Computed values

compound	space group	system	experiment	method	result
rock-salt rubidium chloride	No. 225	-	shear modulus 7.4 GPa (polycrystal, 298 K), Young's modulus 19 GPa (polycrystal, 298 K), C11 36.5 GPa (rock-salt), C12 6.47 GPa (295 K), C44 4.68 GPa, Poisson's ratio 0.29 (cubic, 293 K, polycrystal average from single-crystal data)	PET-OMAD-S (machine-learned potential)	G_VRH 8.41 GPa; VRH Young's modulus 21.55 GPa; C11 37.87 GPa; C12 5.58 GPa; C44 5.27 GPa; Poisson's ratio (Voigt–Reuss–Hill average) 0.280
trigonal Ge₃Si	No. 156	-3% biaxial strain in the (0001) plane	-	DFT (PBEsol)	G_VRH 51.80 GPa; VRH Young's modulus 130.9 GPa; C11 174.9 GPa; C12 64.71 GPa; C13 40.09 GPa; C33 193.0 GPa